Computed values

According to r2SCAN+rVV10, C17H14Cl2N2O2 in P-1, triclinic has an energy above the convex hull of 284 meV atom⁻¹, a cohesive energy per atom of 5.05 eV per atom and a volumetric mass density of 1.60 g/cc.

According to r2SCAN with HSE06 band edges, O vacancy in K2NiF4-type Ca2GeO4 in I4/mmm (site 4e at 0 0 0.16) (remark: further charges may be stable) has a zero-phonon line energy E_ZPL for capture of a hole by the defect with charge 0 of 2.82 eV, a lattice relaxation energy for hole capture by the 0 charge state of 2.24 eV, an average vibrational quantum for hole capture by a center of charge 0 of 32 meV, a lower bound on the HR factor for hole capture at charge 0 of 70.8 and a classical barrier ΔEb for non-radiative hole capture in the 0 charge state of 0.04 eV.

According to r2SCAN+rVV10, PdPS in Pbcn, orthorhombic has an electric field gradient Vzz at P of 7.14 ×10²¹ V/m², a ηQ(P) of 0.97, an electric field gradient Vzz at S of 13.3 ×10²¹ V/m², a ηQ(S) of 0.71, a magnitude of CQ(S) of 22.4 MHz and a frequency of the uppermost S NQR line of 12.1 MHz.

At the r2SCAN level, LaNdCu2O2Te2 in P4mm, tetragonal shows an occupation n_5p per Te atom of 4.8 and an occupied Te 5p band center relative to the valence band maximum of -3.37 eV.

According to r2SCAN+rVV10, Fd-3m ZnGa2O4(110) on Fm-3m Ni(110) (remark: this method missed its lab check) has a film's out-of-plane static permittivity of 10.5.

According to HISS, In2BrCl in Pmmm (3 + 3 superlattice) has a calculated VBM–CBM gap of 1.99 eV.

According to r2SCAN, Ca2HfTiN4 in P2/m, monoclinic has a volume per atom of 12.3 A^3/atom.

According to r2SCAN+D3(BJ), Sr2ScO3H in I4mm, tetragonal (with the lattice vectors of Sr2AlO3H) has a calculated VBM–CBM gap of 4.21 eV.

According to r2SCAN, Ti8Ta2Nb in C2/m, monoclinic has a Ti 3d PDOS at EF (states/eV/Ti atom) of 1.12, a Ta 5d PDOS at EF (states/eV/Ta atom) of 0.84 and a Nb 4d PDOS at EF (states/eV/Nb atom) of 0.86.

According to PBEsol, B3P2Sb in P3m1, trigonal (under biaxial strain of +1.5% in the (0001) plane) has a strain energy of 6.531 meV atom⁻¹ and a mean biaxial stress (tension positive) of 5.031 GPa.

According to r2SCAN, Ni4Ir3 in I4/mmm, tetragonal has a worst-axis ρ0λ of 22.2 ×10⁻¹⁶ Ω m².

At the r2SCAN+rVV10 with HSE06 band edges level, orthorhombic magnesium dititanate (001) on top of cubic carbon(110) shows a valence band lineup (film measured from the substrate) of -2.14 eV and a conduction band lineup (film measured from the substrate) of -2.99 eV.

At the HSE06 level, the point defect B_Si in SrCaSi in Pnma, orthorhombic (remark: further charges may be stable) shows an E(2+/0) - E_VBM of 0.28 eV, an E_CBM - E(2+/0) of 0.57 eV, an E(0/-) - E_VBM of 0.63 eV and an E_CBM - E(0/-) of 0.23 eV.

According to PBEsol, Cs2LiRhF6 in P-3m1 (+2% uniaxial strain along [11-20], other dimensions held) (remark: doubtful) has an electron band mass of 7.23 m_0.

According to r2SCAN, Sr2Au2Al in C2/m, monoclinic has an electronic DOS at the Fermi energy of 0.67 per eV per atom.

According to HSEsol, MgRh2Si in Fm-3m, cubic has a calculated VBM–CBM gap of 0.00 eV.

According to HSE06 + SOC, conduction electrons in CaAgP in P-62m, hexagonal has a peak thermoelectric power factor per relaxation time at 900 K for a thermopower magnitude of 100 μV/K or more of 5.0 ×10¹⁰ W/(m K² s).

According to r2SCANh, BaHo2ZnO5 in Pnma has a volume per atom of 13.5 A^3/atom. In experiments on it, the volume is 13.85 Å³/atom (diffraction).

According to r2SCAN, BaY2PtO5 in P4/mbm, tetragonal has a largest phonon frequency in the Brillouin zone of 739 cm^-1, a mean phonon frequency of 285 cm^-1, an equivalent Debye temperature for the first phonon frequency moment of 547 K, a width of the widest forbidden frequency range between phonon bands of 120 cm^-1, a zero-point energy correction of 53.0 meV atom⁻¹ and a specific heat cv at 298 K of 0.316 J g⁻¹ K⁻¹.

According to MACE-MPA-0+D3(BJ) (machine-learned potential), Ga3AlNAs3 in Pm (+1% biaxial strain in the (001) plane) has a lowest q = 0 optical phonon frequency ν_opt (minus sign if imaginary) of 66.00 cm^-1.

At the PBEsol level, TiRh2Al3 in P4/mmm, tetragonal (under biaxial strain of +0.75% in the (001) plane) shows a calculated VBM–CBM gap of 0.00 eV.

At the r2SCAN level, a (10-10) slab of alpha-B2O3 shows a γ_surf of 0.63 J/m². When B2O3 (phase not stated) is measured, the mean surface energy is 0.096 J/m² (solid).

According to PET-OMAD-S (machine-learned potential), In4Al2PSb5 in P3m1 has a ΔEf of -0.07 eV per atom.

According to r2SCAN, Sc4SbAsSe2 in P2/m, monoclinic has a shear modulus of 52.1 GPa, a Young modulus of 129 GPa, a Poisson's ratio ν of 0.24, a volumetric mass density of 5.11 g/cc, a bulk modulus (K) of 81.2 GPa and a Ranganathan–Ostoja-Starzewski anisotropy index of 0.55.

According to r2SCAN, PtAgAu in C2/m has an ε2^inter(3 eV) of 11 and an ε2^inter(5 eV) of 4.9.

At the DD-RSH-CAM level, the point defect Ga_Sr in Sr5Ga6O14 in P21/c, monoclinic (4e site (0.16, 0.09, 0.47)) shows an E(+/0) - E_VBM of 4.27 eV, an E_CBM - E(+/0) of 2.36 eV, an E(0/-) - E_VBM of 4.64 eV and an E_CBM - E(0/-) of 1.99 eV.

According to r2SCAN, YS2 in C2/m, monoclinic has an elastic constant C11 of 161 GPa, an elastic constant C12 of 60.0 GPa, an elastic constant C13 of 50.1 GPa, an elastic constant C22 of 89.4 GPa, an elastic constant C23 of 61.1 GPa and an elastic constant C33 of 105 GPa.

According to r2SCAN+U, CsCrAs2O7 in P21/c, monoclinic has an average Bader volume of Cs of 33.7 Å3, an average Bader volume of Cr of 7.8 Å3, an average Bader volume of As of 7.9 Å3 and an average Bader volume of O of 15.5 Å3.

At the HSE06 level, MnInBr3 in Pnma, orthorhombic shows a calculated VBM–CBM gap of 2.46 eV.

At the r2SCAN+U level, Ni2MoO6 in P42/mnm, tetragonal shows a volumetric mass density of 5.71 g/cc and an energy above the lowest-energy combination of other phases of 134 meV atom⁻¹.

At the r2SCAN+rVV10 level, Sb2Se3 in P21/c shows a volumetric mass density of 5.57 g/cc, an energy above the lowest-energy combination of other phases of 25 meV atom⁻¹ and a cohesive energy per atom of 3.00 eV per atom. In the lab, Sb2Se3 (Pnma) shows a cohesive energy of 2.82 eV per atom (heats of formation). In the lab, Sb2Se3 (orthorhombic, Pnma) shows a density of 5.81 g/cm³.

According to r2SCAN+rVV10, BaP3 in C2/m, monoclinic has a Pugh ratio (K/G) of 1.80, a speed of sound (longitudinal) of 4.65 km s⁻¹, a vt of 2.63 km s⁻¹, an average sound velocity of 2.92 km s⁻¹, a θ_Debye of 299 K and a glass limit of κ_lat of 0.65 W m⁻¹ K⁻¹.